DFT results

r²SCAN+DMFT at 600 K with a fixed double counting, paramagnetic predicts that Bi2MnTi4 [I4/mcm, #140] (double counting: fixed, kelvin: 600) has a calculated paramagnetic-phase band gap from dynamical mean-field theory of 0.0 eV, a DMFT mass renormalization of 1.33, a Sommerfeld constant per formula unit calculated within DMFT of 27.6 mJ/(mol K²), a largest persistent on-site moment along one axis in the paramagnetic DMFT solution of 0.41 Bohr magnetons and a largest equal-time local moment along one axis in DMFT of 2.03 Bohr magnetons. Experimentally, Bi2MnTi4 (I4/mcm) has a band gap of 0 eV (a metal, no gap) and a Sommerfeld coefficient of 56.98 mJ/(mol K²) (above the magnetic order at 1.9 K, from 10 to 18 K, from the heat capacity, on a single crystal).
PBEsol+DMFT at 300 K with a fixed double counting, paramagnetic predicts that B35 iron monogermanide (double counting: fixed, bands: pbesol, kelvin: 300) has a calculated paramagnetic-phase band gap from dynamical mean-field theory of 0.0 eV, a DMFT mass renormalization of 4.11, a Sommerfeld constant per formula unit calculated within DMFT of 70.0 mJ/(mol K²), a largest persistent on-site moment along one axis in the paramagnetic DMFT solution of 1.06 Bohr magnetons and a largest equal-time local moment along one axis in DMFT of 2.01 Bohr magnetons. As measured, it has a band gap of 0 eV (hexagonal kagome (CoSn type), metallic, no gap). As measured, FeGe (P213) has a Sommerfeld coefficient of 10.6 mJ/(mol K²) (at low temperatures, from the heat capacity, on single crystals).
r²SCAN+DMFT at 600 K with a fixed double counting, paramagnetic predicts that 413 MAX phase AlN3Ti4 has a calculated paramagnetic-phase band gap from dynamical mean-field theory of 0.0 eV, a DMFT mass renormalization of 1.16, a Sommerfeld constant per formula unit calculated within DMFT of 2.7 mJ/(mol K²), a largest equal-time local moment along one axis in DMFT of 1.54 Bohr magnetons and a largest persistent on-site moment along one axis in the paramagnetic DMFT solution of 0.06 Bohr magnetons. When it is measured, the band gap is 0 eV (a metal, no gap) and the Sommerfeld coefficient is 8.08 mJ/(mol K²).
PBEsol+DMFT at 600 K with a fixed double counting, paramagnetic gives Co9LaSi4 [I4/mcm, #140] (double counting: fixed, bands: pbesol, kelvin: 600) a calculated paramagnetic-phase band gap from dynamical mean-field theory of 0.0 eV, a DMFT mass renormalization of 1.58, a Sommerfeld constant per formula unit calculated within DMFT of 68.4 mJ/(mol K²), a largest persistent on-site moment along one axis in the paramagnetic DMFT solution of 0.36 Bohr magnetons and a largest equal-time local moment along one axis in DMFT of 1.46 Bohr magnetons. When Co9LaSi4 (I4/mcm) is measured, the band gap is 0 eV (a metal, no gap) and the Sommerfeld coefficient is 200 mJ/(mol K²) (roughly, from the heat capacity, on a polycrystal).
PBEsol+DMFT at 600 K with a fixed double counting, paramagnetic gives MnP-type NiSi [Pnma] a calculated paramagnetic-phase band gap from dynamical mean-field theory of 0.0 eV, a DMFT mass renormalization of 1.13, a Sommerfeld constant per formula unit calculated within DMFT of 1.2 mJ/(mol K²), a largest equal-time local moment along one axis in DMFT of 0.98 Bohr magnetons and a largest persistent on-site moment along one axis in the paramagnetic DMFT solution of 0.02 Bohr magnetons. In experiments on NiSi (Pnma), the band gap is 0 eV (a metal, no gap) and the Sommerfeld coefficient is 1.73 mJ/(mol K²).
PBEsol+DMFT at 600 K with a fixed double counting, paramagnetic gives Fe2Ge2Y [I4/mmm, #139] (double counting: fixed, bands: pbesol, kelvin: 600) a calculated paramagnetic-phase band gap from dynamical mean-field theory of 0.0 eV, a DMFT mass renormalization of 1.87, a Sommerfeld constant per formula unit calculated within DMFT of 24.5 mJ/(mol K²), a largest persistent on-site moment along one axis in the paramagnetic DMFT solution of 0.78 Bohr magnetons and a largest equal-time local moment along one axis in DMFT of 1.89 Bohr magnetons. In experiments on Fe2Ge2Y (ThCr2Si2 type, I4/mmm), the band gap is 0 eV (a metal, no gap) and the Sommerfeld coefficient is 100 mJ/(mol K²) (heat capacity).